Computed values

When selenium incorporated on the tellurium sublattice (Se_Te) in GeNb2Te4 (space group P2_1/c, #14) (site 4e at 0.37 0.74 0.12, in the growth that favours it most) is calculated with r2SCAN+rVV10 with HSE06 band edges, the formation energy with the Fermi level at midgap is 0.09 eV.

We ran r2SCAN on La2RuAl3 (space group P6_3/mmc, #194) and found that its smallest aluminum–aluminum separation d_min is 2.68 Å, its Ru–Al nearest-neighbor distance is 2.72 Å and its La–Al nearest-neighbor distance is 3.20 Å.

When SrLa2Co (space group R-3m, #166) is calculated with r2SCAN, the bare conduction-electron plasma energy Ep is 2.87 eV, the lowest plasmon energy is 9.19 eV, the quasi-static Q_LSPR (−ε1/ε2) at 633 nm is 0.37, the αs (opaque sample) is 40 %, the fraction of daylight transmitted by a 10-nm-thick film is 32 % and the hyperbolic bandwidth is 0.00 eV.

We ran r2SCAN on Cs2LiCu5Se6 (space group Pmn2_1, #31) and found that its magnetization M is 0.00 μ_B/atom.

When bromine incorporated on the sulfur sublattice (Br_S) in beta-GaS (space group P6_3/mmc, #194) is calculated with r2SCAN+rVV10 with HSE06 band edges, the zero-phonon line energy E_ZPL for capture of a hole by the defect with charge 0 is 1.68 eV, the lattice reorganization energy λ (h⁺ capture, initial q = 0) is 0.60 eV, the average phonon energy ⟨ħω⟩ for hole trapping at a defect of charge 0 is 21 meV, the lower-bound estimate of the Huang–Rhys parameter S for hole trapping in charge state 0 is 28.0, the classical hole capture barrier from the configuration coordinate diagram (initial charge 0) is 0.49 eV and the luminescence peak if a centre of charge 0 captures a hole radiatively is 1.08 eV.

When Nb3Rh2Ir3 (space group Pmmm, #47) is calculated with r2SCAN, the PDOS(EF) of niobium 4d orbitals per eV per atom of Nb is 0.99, the PDOS(EF) of rhodium 4d orbitals per eV per atom of Rh is 0.47 and the PDOS(EF) of iridium 5d orbitals per eV per atom of Ir is 0.57.

We ran r2SCAN on HgZn7S4Se4 (space group P3m1) and found that its volume is 21.9 Å³/atom.

When KCdAsBr6 (space group P312) is calculated with r2SCAN+rVV10, the Vzz at the K nucleus is -0.54 ×10²¹ V/m², the ηQ(K) is 0.00, the absolute value of the nuclear quadrupole coupling constant of potassium is 0.784 MHz, the maximum potassium nuclear quadrupole resonance (NQR) frequency is 0.392 MHz, the Vzz at the Cd nucleus is 0.61 ×10²¹ V/m² and the ηQ(Cd) is 0.00.

We ran PBEsol on the (100) surface of Hf2PdSi2 (space group C2/m) (17.9 Å film) and found that its theoretical band gap is 0.00 eV.

We ran r2SCAN+rVV10 on Na4Er3YSe8 (space group R-3m, #166) and found that its effective mass of electrons is 0.53 m_e.

We ran r2SCAN on SrPd5 (space group P6/mmm, #191) and found that its volume is 18.6 Å³/atom. When SrPd5 (P6/mmm) is measured, the volume is 18.37 Å³/atom (diffraction).

We ran r2SCAN+rVV10 on zinc-blende MnTe and found that its Mn-projected mean phonon frequency is 155 1/cm and its Te-projected mean phonon frequency is 100 1/cm.